Formula & Space group & System & expt. & Method & Remark & Calculated energy gap [eV] \\
\hline
MnSn₃P₄O₁₆ & Pm, #6 & - & - & HSE06 & - & 2.16 \\
fcc argon & Fm3̄m, #225 & - & band gap = 13.85 eV (solid, exciton series limit, solidified gas, electron energy loss) & HSE06+D3 & - & 10.20 \\
InNi₂ & Fd3̄m, #227 & - & - & M06-SX & - & 0.00 \\
herzenbergite (tin monosulfide) & - & ε_biax = +1% in the (100) plane & unstrained SnS (orthorhombic, Pnma): band gap = 1.1 eV (approximate) & GW (G0W0@HSE06) & doubtful: the result may owe much to the strain of another method's geometry & 1.59 \\
In₂TeMoO₈ & Cmmm, #65 & (100) slab, 10.1 Å thick & - & HSE06 & - & 0.00 \\
double perovskite NbLa₂LiO₆ & - & +1% uniaxial strain parallel to [001] & - & optB88-vdW & - & 3.47 \\
ZrO₂ (zirconia) & P3₁21, #152 & - & ZrO2 (phase not stated): band gap = 5.8 eV & HSEsol & - & 6.12 \\
α-Sr2V2O7 & P-1 & - & band gap = 2.97 eV (powder, UV-visible absorption edge) & HSE06 & - & 5.06 \\
GaB₃N₄ & Imm2, #44 & at 2 gigapascals & - & HSE06@PBE & - & 2.69 \\
RhCo₂Sr₃O₉ & C2, #5 & - & - & HSE06 & - & 0.86 \\
CoSbO₆P & I4₁/amd, #141 & - & - & r2SCAN+U+rVV10 & - & 2.23 \\
VNbRb₂S₄ & P6̄m2, #187 & - & - & r²SCAN & doubtful: the gap is so narrow that the bands may be crossed or inverted & 0.12 \\
SnSbAs & P4/nmm, #129 & - & - & r2SCAN+rVV10 & - & 0.00 \\
Bi₂SbTe₃ & P3̄m1, #164 & - & - & HSE06 & - & 0.00 \\
In₅GaAs₃Sb₃ & Pmm2, #25 & +3.6% uniaxial strain parallel to [100] & - & r2SCAN0 & doubtful & 0.87 \\
AgSbTe₂ (silver antimony telluride) & R3̄m, #166 & - & AgSbTe2 (rocksalt, Fm-3m): band gap = 0.01 eV & HSE06 & - & 0.00 \\
YSrLi₂F₈ & I4̄, #82 & - & - & HSE06 & - & 0.00 \\
3C-silicon carbide & F4̄3m, #216 & applied [110]–[001] shear of +1.5% & unstrained SiC (β (cubic, diamond-type), F-43m): band gap = 2.2 eV & LDA & - & 1.24 \\
H2As2ZrO6 & P-3m1 & - & - & HSE06+D3 & doubtful: two programs disagree under rVV10 & 6.07 \\
PaK₂S₃ & C2/m, #12 & - & - & HSE06 & - & 2.38 \\
WMo2S5Te & Cm & - & - & vdW-DF-cx & - & 0.86 \\
ZnCo₄V₃ & R3̄m, #166 & cell parameters taken from Ti₃Co₄Zn & - & r2SCAN+rVV10 & - & 0.00 \\
Mn5Te8 & C2/m & - & - & HSE06 & - & 0.00 \\
RbYVBr6 & P-31c & - & - & HSE06 & - & 4.06 \\
quadruple perovskite Mn₄Cu₃HoO₁₂ & - & - & - & r2SCAN+U & 4f levels left out & 0.00 \\
CdHg₃Se₄ & I4̄2m, #121 & - & - & HSE06 & - & 0.23 \\
Rb2BiMoO4(PO4) & Ibca & - & - & r²SCAN & - & 3.88 \\
HgSn₂Pb₂Te₅ & Cm, #8 & - & - & r2SCANh & - & 0.74 \\
VHfCl₆ & P3̄1c, #163 & - & - & HSE06 & - & 3.27 \\
VFrBr₃ & P6₃/mmc, #194 & - & - & HSE06 & - & 4.09 \\
NpBa₂Rb₃Se₆ & C2/m, #12 & - & - & HSE06 & - & 1.13 \\
Zr3GeO8 & P-43m & - & - & DD-r2SCANH & - & 6.42 \\